* AcSnN in C2/m: PBEsol density 8.31 g/cm³, states at Fermi level 0.15 per eV per atom
* CsCoFeO4 in #159: r2SCAN+U largest atomic moment 3.55 μB, magnetisation 0.00 T, lead of parallel spins over the best other order -579.2 meV per magnetic atom
* K2AgVSe4 in #70: PBE formation energy -0.9 eV per atom
* CuAlAsCl in #160: r2SCAN mean electron effective mass 0.24 electron masses
* HfNb3Re4C2 in #99: r2SCAN density 14.23 g/cm³, cohesive energy 7.53 eV/atom, states at Fermi level 0.35 per eV per atom
* β-Sn in I41/amd: PW91 volume 28 Å³ per atom [experimental value: volume = 27.06 Å³/atom (298 K, diffraction)]
* Hf2TiC2N in #164: PET-OMAD-S (machine-learned potential) elastic constant C44 195.5 GPa, Poisson's ratio (Hill average) 0.205, longitudinal speed of sound in a polycrystal 6.620 km/s, transverse speed of sound in a polycrystal 4.033 km/s, elastic Debye temperature 592.1 K
* La3YN in #221: MACE-MPA-0 (machine-learned potential) lowest optical phonon at the zone centre (negative if imaginary) 59.55 cm⁻¹
* Li2MgSiS4 in #7: r2SCAN formation energy -1.3 eV per atom
* zinc-blende ZnS in F-43m, -1% biaxial strain in the (001) plane: PBEsol+D3 volume 19 Å³ per atom [experimental value: unstrained ZnS (F-43m): volume = 19.84 Å³/atom (diffraction)]
* Li2CeO3 in #12: r2SCAN formation energy -2.7 eV per atom
* CuSb3 in #166: r2SCAN+rVV10 net magnetic moment 0.0 μB per atom
* NaInS2 in #166: r2SCAN net magnetic moment 0.0 μB per atom
* Cs3ScCl6 in #14, start: r²SCAN: G0W0 from r2SCAN least direct gap by G0W0 from r2SCAN 7.82 eV, excess of the least direct gap over the band gap by G0W0 from r2SCAN 0.10 eV
* LiAl7Si2N10 in #4: r2SCAN, averaged at 300 K mean hole mass 3.05 mₑ
* CuSiS in P-3m1: r2SCAN density 3.84 g/cm³, cohesive energy 4.08 eV/atom, states at Fermi level 0.056 per eV per atom
* Mg2PI in #166: PBEsol bulk modulus 48 GPa
* hexagonal close-packed Os, at 3 GPa: PBEsol volume 14 Å³ per atom [experimental value: Os (P63/mmc) at ambient pressure: volume = 13.98 Å³/atom (diffraction)]
* RbF3 in #166: PBE0 formation energy -1.3 eV per atom
* elpasolite Cs2NaScBr6: r2SCAN+rVV10 computed band gap 3.5 eV
* UMgRu2 in Fm-3m: PBE density 11.16 g/cm³, energy above competing phases 30 meV/atom, cohesive energy 5.50 eV/atom, states at Fermi level 1.91 per eV per atom
* In2SeS in #160, two-dimensional crystal, number of layers: 4: PET-OMat-S+D3(BJ) (machine-learned potential) cleavage energy 0.3 J/m²
* SrZnOS in #186: r2SCAN+rVV10 formation energy -2.1 eV per atom
* TaI2ClF6 in C2/c: r2SCAN volume 24 Å³ per atom